Simulation summary

formula  space group  system  functional  volume [Å³ per atom]  lab value
Mn3HfP2  C2/m, monoclinic  -  r2SCAN  13.3  -
wurtzite GaP  -  -  r2SCAN+D3(BJ)-ATM  20.0  GaP (F-43m): volume = 20.24 Å³/atom (diffraction)
ordered InAs0.5P0.5  P4/nmm, tetragonal  2 + 2 superlattice  r2SCAN  21.9  -
Ru2Nb2C3  P-1  -  PET-OMat-S (machine-learned potential)  12.2  -